First-principles data

* Mo5W7 in Cmmm, (010) surface: r2SCAN surface energy 3.5 J/m^2
* CdBi2O6 in P321: r²SCAN + spin-orbit coupling valence-band spin-splitting energy 18 meV, spin splitting of the conduction band 0.00 meV
* ordered Ba0.25Sr0.75TiO3 in Amm2: MACE-MPA-0 (machine-learned potential) lowest q = 0 optical phonon frequency ν_opt (minus sign if imaginary) -91.75 cm^-1
* TiNbMo2N4 in P-6m2, (11-20) surface, 4.3 Å film: MACE-MPA-0 (machine-learned potential) surface energy 2.1 J/m^2
* RuSb16Si16Te47 in P1: r²SCAN+rVV10 shear elastic modulus 14 GPa, E 36 GPa
* CoRuMg2Sb2 in C2/c: PBEsol+DMFT largest screened d-shell local moment in the paramagnetic phase 0.374 Bohr magnetons, highest instantaneous on-site magnetic moment of the d electrons 1.389 Bohr magnetons
* ilmenite-type NbNaO3: rev-vdW-DF2 atomic volume 13 A^3/atom [lab value: volume 12.83 Å³/atom (diffraction)]
* LiTbS2 in R-3m: r2SCAN minimum Li–S interatomic distance 2.74 Å, minimum Tb–S interatomic distance 2.74 Å
* AuCd-type IrMo, under uniaxial strain of -2% in the [001] direction: MACE-MPA-0 (machine-learned potential) lowest q = 0 optical phonon frequency ν_opt (minus sign if imaginary) 104.4 cm^-1
* WO3 in P-421m: r2SCAN calculated max. energy gap near EF 1.641 eV, calculated energy gap between occupied and unoccupied states 1.641 eV [lab value: WO3 (P21/c): band gap 2.8 eV (approximate)]
* R-Nb2O5 in C2/m, neutral O monovacancy, Wyckoff 4i, x = 0.15, y = 0, z = 0.51, oxygen-rich growth: r2SCAN unrelaxed defect formation energy 6.50 eV
* MgRaGe in P4/nmm: r2SCAN Fermi-level density of states 0.081 per eV per atom